Calculations on MgGa2Te4 (Aem2, no. 39) with AM05 (remark: doubtful: it includes the strain energy of another functional's geometry) yield a formation energy from the elements of -0.4 eV per atom.

With LAK, we obtain for ordered TiP0.5Sb0.5 (P63/mmc, no. 194) (-1% uniaxial strain along [11-20]) a V/N of 18 A^3/atom.

With HSE06, we obtain for Nb4Pt5Ge5 (I-4, no. 82) a calculated minimum vertical gap between the valence and conduction bands of 1.67 eV, a calculated E_gap with SO coupling of 1.39 eV and a calculated smallest direct gap including spin–orbit coupling (SOC) of 1.59 eV.

Calculations on ScMnC (C2/m, no. 12) with r2SCAN yield a magnitude of the Mn quadrupole coupling constant of 20.8 MHz, a Mn NQR frequency ν_NQR (highest line) of 5.55 MHz, a Vzz(C) of 0.63 ×10²¹ V/m² and a ηQ(C) of 0.52.

Calculations on Mg3Pd4Sn (I4/mmm, no. 139) with r2SCAN yield a ⟨V_Bader⟩(Mg) of 5.6 Å³, a ⟨V_Bader⟩(Pd) of 23.7 Å³ and a ⟨V_Bader⟩(Sn) of 18.4 Å³.

With PBEsol, we obtain for Ru2PdSi2 (P4/mbm) (remark: without LO-TO splitting) a maximum zone-center phonon frequency (no LO-TO splitting) of 459 cm^-1.

Calculations on NbTe3 (Cmcm, no. 63) with r2SCAN+rVV10 yield a V/N of 27 A^3/atom.

With r2SCAN, we obtain for HfVMo (Imma) a formation energy from the elements of -0.1 eV per atom.

Calculations on Zr11Co4In9 (Cmmm, no. 65) with r2SCAN yield a n(Zr 4d) per atom summed over filled states of 3.1, a mean energy of the filled zirconium 4d states measured from the Fermi level of -1.94 eV, a n(Co 3d) per atom summed over filled states of 7.8, a mean energy of the filled cobalt 3d states measured from the Fermi level of -2.25 eV, a n(In 5s) per atom summed over filled states of 1.1 and a mean energy of the filled indium 5s states measured from the Fermi level of -6.33 eV.

With r2SCAN, we obtain for Ca4IrO6 (R-3c, no. 167) an elastic constant C11 of 157 GPa, an elastic constant C12 of 104 GPa, an elastic constant C13 of 79.2 GPa, an elastic constant C33 of 267 GPa, an elastic constant C44 of 65.1 GPa and an elastic constant C14 of 3.6 GPa.

With r2SCAN, we obtain for BaTe3O7 (P21/c) an electron Fröhlich coupling constant of 5.40, an Eb (electron polaron) of 260 meV and an effective longitudinal optical phonon frequency of 45 meV.

Calculations on Bi substituting for Sr in SrTa2O6 (Pnma) (1 in 4) with r2SCAN yield a lattice parameter along the a axis of 11.11 Å, a b lattice parameter of 7.677 Å, a lattice parameter c of 5.563 Å, a mean distance between the dopant and its 8 nearest neighbours of 2.534 Å and a ΔV/V (per-atom volumes) of -0.051 %.

Calculations on Cs2SeBr4 (I4/mmm, no. 139) with r2SCAN+rVV10 yield a CBM effective mass of 0.75 m0.

Calculations on an yttrium self-interstitial in yttrium orthovanadate (Cmcm, no. 63) with HSE06 (remark: further charges may be stable) yield a transition level ε(3+/2+) measured from the VBM of 2.86 eV, a transition level ε(3+/2+) measured down from the CBM of 2.01 eV, a transition level ε(2+/+) measured from the VBM of 3.21 eV and a transition level ε(2+/+) measured down from the CBM of 1.67 eV.

Calculations on CoSeO4·H2O (C2/c, no. 15) with HSE06 yield a magnitude of the largest Co magnetic moment within atomic spheres of 2.63 Bohr magnetons.

With r2SCAN, we obtain for TaRhIr (P63/mmc, no. 194) a volume-normalized absorption cross section of a small nanosphere in water (400–700 nm) of 7.6 μm²/μm³ and a volume-normalized absorption cross section of a small nanosphere in water (700–1350 nm) of 4.3 μm²/μm³.

With r2SCAN shifted to the HSE06 gap, we obtain for K2Cr2PuS6 (C2/m, no. 12) a refractive index in the long-wavelength limit of 2.38, an electronic contribution to the dielectric constant of 5.66, a n at 589 nm of 2.61, a long-wavelength birefringence of 0.341, an optical anisotropy Δn (589 nm) of 0.566 and an absorption threshold for vertical transitions at α = 1 μm⁻¹ of 2.32 eV.

With r2SCAN+rVV10, we obtain for R3m NiS(02-21) on P63/m LaBr3(11-20) (remark: this method failed a lab check: work of separation) a W_sep of 0.22 J m-2.

Calculations on tetragonal thallium monosulfide (I4/mcm, no. 140) with HSE06 + SOC yield an undoped Seebeck coefficient at 600 K of -235 μV K⁻¹ and an undoped Seebeck coefficient at 900 K of -168 μV K⁻¹.

With a hybrid's calculation of manganese's light (HSE06 ΔSCF on r2SCAN+U's structure, scaled to measurement), we obtain for LiCaCd(BF4)F4 (I-4m2, no. 119) a Mn²⁺ photoluminescence (PL) energy of 2.16 eV.

Calculations on GeSiCSn (Cc, no. 9) (at 2.5 GPa) with HSE06 (remark: without LO-TO splitting) yield a maximum zone-center phonon frequency (no LO-TO splitting) of 773 cm^-1.

With r2SCAN, we obtain for TiMnCoGa (Pmmm, no. 47) a volume-normalized absorption cross section of a small nanosphere in water (400–700 nm) of 11 μm²/μm³ and a volume-normalized absorption cross section of a small nanosphere in water (700–1350 nm) of 3.5 μm²/μm³.

With rev-vdW-DF2, we obtain for Sc2InBN4 (R3m, no. 160) a formation energy from the elements of -0.6 eV per atom.

With PET-OMat-S (machine-learned potential), we obtain for CaPtSiGe2 (I4mm, no. 107) (+1.2% biaxial strain in the (110) plane) a V/N of 20 A^3/atom.